Calculated properties

## CaPd2As2 (I4/mmm)
PBEsol results
wavenumber of the lowest-lying optical phonon at the Brillouin zone centre (negative if imaginary): 45.09 cm^-1

## LaAl2Ga2 (P-3m1)
PBEsol results
wavenumber of the lowest-lying optical phonon at the Brillouin zone centre (negative if imaginary): 71.13 cm^-1

## LiCaSnNbO6 (F-43m)
MACE-MPA-0 (machine-learned potential) results
wavenumber of the lowest-lying optical phonon at the Brillouin zone centre (negative if imaginary): -249.5 cm^-1

## cubic ReO3, -0.75% [110] uniaxial strain
PET-OMAD-S (machine-learned potential) results
wavenumber of the lowest-lying optical phonon at the Brillouin zone centre (negative if imaginary): 351.9 cm^-1

## Mn3Co5 (Im-3m)
PET-OMat-S (machine-learned potential) results
wavenumber of the lowest-lying optical phonon at the Brillouin zone centre (negative if imaginary): 158.3 cm^-1

## TaVCN (Pmm2)
MACE-MPA-0 (machine-learned potential) results
wavenumber of the lowest-lying optical phonon at the Brillouin zone centre (negative if imaginary): 68.83 cm^-1

## 2H-SnS2 (P-3m1), under biaxial strain of -0.5% in the (0001) plane
LDA results
wavenumber of the lowest-lying optical phonon at the Brillouin zone centre (negative if imaginary): 206.9 cm^-1

## HgBe2S3 (P3m1)
PBEsol results
wavenumber of the lowest-lying optical phonon at the Brillouin zone centre (negative if imaginary): 43.60 cm^-1

## Lu (P63/mmc), -2% uniaxial strain along [0001]
PET-OMAD-S (machine-learned potential) results
wavenumber of the lowest-lying optical phonon at the Brillouin zone centre (negative if imaginary): 67.91 cm^-1

## ZrNbN (P3m1)
PBEsol results
wavenumber of the lowest-lying optical phonon at the Brillouin zone centre (negative if imaginary): 140.8 cm^-1
phonon-limited basal-plane resistivity at room temperature: 38.22 μΩ cm
e-ph resistivity at room temperature (I ∥ c): 25.73 μΩ cm
electron-phonon interaction constant lambda: 0.236
electron mean free path λ (300 K): 9.487 nm

## 2H-ZnS, under biaxial strain of +1.5% in the (0001) plane
LDA results
wavenumber of the lowest-lying optical phonon at the Brillouin zone centre (negative if imaginary): 70.17 cm^-1

## SnSi5 (I-4m2)
LDA results
wavenumber of the lowest-lying optical phonon at the Brillouin zone centre (negative if imaginary): 88.26 cm^-1

## HfZrTi2N4 (I-4m2)
PBEsol results
wavenumber of the lowest-lying optical phonon at the Brillouin zone centre (negative if imaginary): 148.6 cm^-1
phonon-limited basal-plane resistivity at room temperature: 20.25 μΩ cm
e-ph resistivity at room temperature (I ∥ c): 21.82 μΩ cm
electron-phonon interaction constant lambda: 0.832
electron mean free path λ (300 K): 3.457 nm

## TiTaCo6 (P-6m2)
EAM (force field) results
wavenumber of the lowest-lying optical phonon at the Brillouin zone centre (negative if imaginary): 97.67 cm^-1

## zinc-blende InP (F-43m), +2% uniaxial strain along [111], other dimensions held
PBEsol results
wavenumber of the lowest-lying optical phonon at the Brillouin zone centre (negative if imaginary): 285.4 cm^-1

## Ti (P6/mmm), -1.5% biaxial (0001) strain at constant perpendicular cell length
PBEsol results
wavenumber of the lowest-lying optical phonon at the Brillouin zone centre (negative if imaginary): 133.3 cm^-1
phonon-limited basal-plane resistivity at room temperature: 41.69 μΩ cm
e-ph resistivity at room temperature (I ∥ c): 42.67 μΩ cm
electron-phonon interaction constant lambda: 0.484
electron mean free path λ (300 K): 3.290 nm
observed: unstrained Ti (P63/mmc): resistivity 45.35 μΩ cm (single crystal, in the basal plane, 273 K), resistivity 48 μΩ cm (single crystal, along c, 273 K), electron–phonon coupling constant 0.38 (empirical, from tunnelling, Tc and specific heat)

## cubic BaCl2 (Fm-3m)
PBEsol results
wavenumber of the lowest-lying optical phonon at the Brillouin zone centre (negative if imaginary): 131.9 cm^-1
mean κ_lat (T = 300 K): 3.256 W/mK
orientation-averaged phonon thermal conductivity at room temperature for isotopically pure material: 3.289 W/mK

## CuTa (Cmcm)
PET-MAD-S 1.6 (machine-learned potential) results
remark: doubtful: it relaxed to a cell whose proportions differ from the given one's by over 8%
wavenumber of the lowest-lying optical phonon at the Brillouin zone centre (negative if imaginary): 105.6 cm^-1

## Pt2CuAg (P4/mmm)
r2SCAN results
wavenumber of the lowest-lying optical phonon at the Brillouin zone centre (negative if imaginary): 91.20 cm^-1

## cuprite Cu2O
PET-OMat-S (machine-learned potential) results
wavenumber of the lowest-lying optical phonon at the Brillouin zone centre (negative if imaginary): 43.53 cm^-1

## TiTaRu2 (P4/mmm)
PBEsol results
wavenumber of the lowest-lying optical phonon at the Brillouin zone centre (negative if imaginary): 131.1 cm^-1

## B3 BeS, +1.5% [111] uniaxial strain
PBE results
wavenumber of the lowest-lying optical phonon at the Brillouin zone centre (negative if imaginary): 540.0 cm^-1

## ordered Sc0.5Al0.5N (P4/mmm), under biaxial strain of -1.5% in the (100) plane
PBE results
wavenumber of the lowest-lying optical phonon at the Brillouin zone centre (negative if imaginary): 181.7 cm^-1

## 2H-Si
GFN1-xTB (tight binding) results
wavenumber of the lowest-lying optical phonon at the Brillouin zone centre (negative if imaginary): 90.33 cm^-1

## B1 NbC, +1.2% [110] uniaxial strain
r2SCAN results
wavenumber of the lowest-lying optical phonon at the Brillouin zone centre (negative if imaginary): 497.6 cm^-1